Simulation summary

GW (G₀W₀@PBEsol) gives In₂AlN₃ (P3̄m1, no. 164) a calculated band-gap energy of 1.97 eV. mBJ predicts that RuFe₃Si₄ (R3, no. 146) (+1% biaxial strain parallel to (0001)) has a calculated band-gap energy of 0.31 eV. DD-RSH-CAM with spin-orbit coupling gives ZnIn2Te4 (I-4) a calculated band-gap energy of 1.67 eV. Measurements on it find a band gap of 1.4 eV (indirect, photoconductivity). r2SCAN predicts that K2BaSiO4 (Pmn21) has a calculated band-gap energy of 4.35 eV. PBEsol gives cubic barium fluoride ([001] axis strained uniaxially by +1.2%) a calculated band-gap energy of 6.69 eV. Experimentally, unstrained BaF2 (Fm-3m) has a band gap of 10.5 eV. DD-r2SCANH with spin-orbit coupling gives TlLaSe2 (R-3m) a calculated band-gap energy of 2.44 eV. GFN1-xTB (tight binding) gives ordered W₀.₅Mo₀.₅S₁.₇₅Se₀.₂₅ (Cm, no. 8) (biaxially strained by +2.4% in the (100) plane, cell otherwise fixed) a calculated band-gap energy of 1.05 eV. r2SCAN+D4 predicts that antimony telluride (I4/m, no. 87) has a calculated band-gap energy of 0.00 eV. Measurements on Sb2Te3 (phase not stated) find a band gap of 0.3 eV (thermal gap, slowly crystallized samples; zero gap also reported). LDA predicts that InHF2 (P4/mmm) has a calculated band-gap energy of 0.59 eV. DD-r2SCANH with spin-orbit coupling gives calcium indate (Fd3̄m, no. 227) a calculated band-gap energy of 4.75 eV. Experimentally, CaIn2O4 (Pnma) has a band gap of 3.2 eV (powder, approximate, RuO2-loaded photocatalyst). HSE06 with spin-orbit coupling gives Ca₅Ge₅H₂Br₁₄ (P3m1, no. 156) a calculated band-gap energy of 1.05 eV. r2SCAN+rVV10 gives CsPbI3 (P63/mmc) a calculated band-gap energy of 2.13 eV. PBE0@PBE gives AlB₃N₄ (P4̄m2, no. 115) (-2.25% biaxial strain parallel to (100)) a calculated band-gap energy of 5.09 eV. HSE06 gives LiCdAlF6 (P-31c) a calculated band-gap energy of 7.50 eV. r2SCAN+rVV10 gives Ta₃O₇F (P2/c, no. 13) a calculated band-gap energy of 2.88 eV. PBE gives calcium fluoride (Fm3̄m, no. 225) (-0.5% biaxial strain parallel to (001)) a calculated band-gap energy of 7.23 eV. As measured, unstrained CaF2 (Fm-3m) has a band gap of 12.0 eV. an optimally tuned hybrid with spin-orbit coupling predicts that MgWO4 (C2/m) has a calculated band-gap energy of 6.18 eV. When MgWO4 (P2/c) is measured, the band gap is 4.95 eV (77 K, excitation threshold of thermally stimulated luminescence). DD-RSH-CAM with spin-orbit coupling gives Hg₂As₃Br (C2/c, no. 15) a calculated band-gap energy of 1.45 eV. r2SCAN+rVV10 gives Cs2SnBr6 (P63mc) a calculated band-gap energy of 2.00 eV. HSE06 predicts that ZnSb₂ (P4₃2₁2, no. 96) has a calculated band-gap energy of 0.65 eV. r2SCANh predicts that zinc phosphorus trisulfide (R3̄, no. 148) has a calculated band-gap energy of 3.20 eV. As measured, Zn2P2S6 (C2/m) has an optical gap of 3.4 eV. PBEsol predicts that γ-TiCu (P4/nmm) (+1% biaxial strain in the (001) plane) has a calculated band-gap energy of 0.00 eV. HSE06 gives K₂PdP₂ (Cmcm, no. 63) a calculated band-gap energy of 1.78 eV. r2SCAN+rVV10 gives CsLuO₂ (P3̄m1, no. 164) a calculated band-gap energy of 2.87 eV.